CaGa$_2$GeO$_6$ in C2/c was studied in r2SCAN shifted to the HSE06 gap, where its refractive index extrapolated to infinite wavelength equals 1.75, its ε$_∞$ equals 3.05, its RI at 589 nm equals 1.77, its birefringence Δn at long wavelengths equals 0.049, its birefringence (λ = 589 nm) equals 0.050 and its Abbe value equals 45.
CaO$_7$Si$_2$Ti in C2 was studied in r²SCAN (remark: signs depend on the cell's orientation), where its piezoelectric strain tensor component d$_{14}$ equals 32.0 pC/N, its piezoelectric strain tensor component d$_{16}$ equals 9.0 pC/N, its piezoelectric strain tensor component d$_{21}$ equals 0.4 pC/N, its piezoelectric strain tensor component d$_{22}$ equals 0.0 pC/N, its piezoelectric strain tensor component d$_{23}$ equals -2.8 pC/N and its piezoelectric strain tensor component d$_{25}$ equals 0.7 pC/N.
MgHgCd2S4 in I-42m was studied in AMSET without the carriers' screening of phonons (r2SCAN's bands fitted to HSE06's, with spin-orbit coupling), where its electron mobility at 900 K (AMSET) equals 31 cm²/Vs, its AMSET power factor at 900 K and optimal electron doping equals 3.4 μW/(cm K²), its S (AMSET, n$_e$ = 10¹⁹ cm⁻³, T = 900 K) equals -241 μV K⁻¹, its peak n-type ZT at 900 K with an assumed lattice thermal conductivity equals 0.25, its μ$_e$ (AMSET, 900 K, second-best axis) equals 31 cm²/Vs and its polar optical phonon scattering rate of electrons in the pure crystal at 900 K equals 230.5 per ps.
Within r²SCAN, CuIrY$_2$ in P2$_1$/m is found to have a λ at the reflectance dip of 600 nm and a dip reflectance of 49 %.
Experiment gives Mg2O4Si (Pnma) a volume of 10.34 Å³/atom (diffraction). Within HSE06, Mg$_2$O$_4$Si in Pbam is found to have a mean atomic volume of 9 Å3/atom.
Within r2SCAN+U, BaCsF$_6$Ti in Imma is found to have a 300 K effective density of valence-band states N$_V$ of 1e+21 per cm³ and a spacing between the uppermost valence band and the next one of like spin of 0.00 eV.
Within r²SCAN, substitutional phosphorus on the hafnium site in Hf$_{16.67}$Si$_{16.67}$O$_{66.67}$ glass (at.%) (average over sites, Fermi level at the valence band maximum, elemental references black phosphorus and hcp hafnium) (remark: the same calculation in HSE06 failed its lab check; a learned potential made the glass) is found to have a formation energy of the +1 charge state of 2.78 eV, a formation energy of the 0 charge state of 6.57 eV and a formation energy of the -1 charge state of 8.53 eV.
P-type carriers in Ag$_3$S$_4$V in Pmn2$_1$ was studied in HSE06 with spin–orbit coupling, where its maximum power factor per unit relaxation time (PF/τ) at 300 K equals 5.8 ×10¹⁰ W/(m K² s), its maximum power factor per unit relaxation time (PF/τ) at 600 K equals 13 ×10¹⁰ W/(m K² s) and its maximum power factor per unit relaxation time (PF/τ) at 900 K equals 20 ×10¹⁰ W/(m K² s).
Within HSE06, BPrPt$_3$ in P4mm is found to have a 300 K conductivity-to-relaxation-time ratio (undoped) of 340 ×10¹⁸ per Ω m s, a 600 K conductivity-to-relaxation-time ratio (undoped) of 340 ×10¹⁸ per Ω m s and a 900 K conductivity-to-relaxation-time ratio (undoped) of 340 ×10¹⁸ per Ω m s.
Within HSE06, As$_2$Er$_2$Ni in P6$_3$/mmc (remark: 4f levels left out) is found to have a calculated electronic band gap of 0.0 eV.
Within r²SCAN, Ga$_3$MnSc$_2$ in Fmmm is found to have an orbital-resolved DOS at E$_F$ for Sc 3d (eV⁻¹ per Sc atom) of 0.71, an orbital-resolved DOS at E$_F$ for Mn 3d (eV⁻¹ per Mn atom) of 0.49, an orbital-resolved DOS at E$_F$ for Ga 4s (eV⁻¹ per Ga atom) of 0.016 and an orbital-resolved DOS at E$_F$ for Ga 4p (eV⁻¹ per Ga atom) of 0.20.
L21 GaIr$_2$Mn was studied in r²SCAN, where its lowest optical-branch frequency at the BZ center (negative for an imaginary mode) equals 145.2 1/cm.
Within TM, cubic antiperovskite CFe$_3$Zn is found to have a magnetic moment of 0.8 μB/atom.
Within r²SCAN, La6InBi in P4/mmm is found to have an occupation n_5d per La atom of 2.3, a barycentre of the filled part of the La 5d band referenced to the Fermi energy of -1.17 eV, an occupation n_4f per La atom of 0.1, a barycentre of the filled part of the La 4f band referenced to the Fermi energy of -0.84 eV, an occupation n_5s per In atom of 1.2 and a barycentre of the filled part of the In 5s band referenced to the Fermi energy of -5.24 eV.
Within HISS, RuPdO4 in Cmmm is found to have a mean atomic volume of 10 Å3/atom.
I23 Bi12SiO20(110) on P42/n Ag4SiO4(111) was studied in r2SCAN+rVV10, where its W$_{sep}$ equals 0.805 J m-2, its smallest cross-interface atomic separation equals 2.35 Å and its interface dipole equals -0.898 eV.
Rh(111) on V-ended VB2(0001) (aluminium diboride structure) was studied in r2SCAN+rVV10 (remark: this method failed its lab check), where its W$_{sep}$ equals 6.14 J m-2, its interfacial work of adhesion (bounded above by 2γ of the metal) equals 5.34 J m-2 and its contact angle equals 0 degrees.
Pr5Ni19 in R-3m was studied in r²SCAN, where its formation energy from the elements equals -0.2 eV/atom.
Within r²SCAN, CmCO in C2/m is found to have a total moment μ$_{tot}$ of 0.00 μB per formula unit.
The (0001) facet of ScTe$_2$ in P-3m1 was studied in r2SCAN+rVV10, where its work function φ equals 6.0 eV.
Within r²SCAN, Hf$_6$Sb$_2$Zn in P-62m is found to have an interband part of Im ε(ω) at a photon energy of 3 eV of 13 and an interband part of Im ε(ω) at a photon energy of 5 eV of 9.8.
TiW2TaSi4 in Pmm2 was studied in PBEsol, where its mean atomic volume equals 15 Å3/atom.
Within r2SCAN+rVV10, Fe(110) on LaAlO3(10−10) (rhombohedral perovskite structure) (remark: this method failed a lab check: a work of adhesion's change between two substrates) is found to have a W$_{sep}$ of 1.16 J m-2, an interfacial work of adhesion (bounded above by 2γ of the metal) of 1.16 J m-2 and a contact angle of 126 degrees.
An indium vacancy defect in AgInSeTe in Cc (at the defect's most favorable μ limit) was studied in r2SCAN+rVV10 with HSE06 band edges, where its charge-state +3 formation energy (E$_F$ at the VB maximum) equals 2.44 eV, its charge-state +2 formation energy (E$_F$ at the VB maximum) equals 2.23 eV, its charge-state +1 formation energy (E$_F$ at the VB maximum) equals 2.04 eV, its charge-state 0 formation energy (E$_F$ at the VB maximum) equals 2.29 eV, its charge-state -2 formation energy (E$_F$ at the VB maximum) equals 3.05 eV and its charge-state -3 formation energy (E$_F$ at the VB maximum) equals 4.13 eV.